formula	space group	observed	functional	volume [Å³ per atom]
Ba2 Sn1 Te5	Cm, #8	Ba2 Sn1 Te5 (P21/c): volume 36.63 Å³/atom (293 K, diffraction)	PET-MAD-S 1.6 (machine-learned potential)	39.4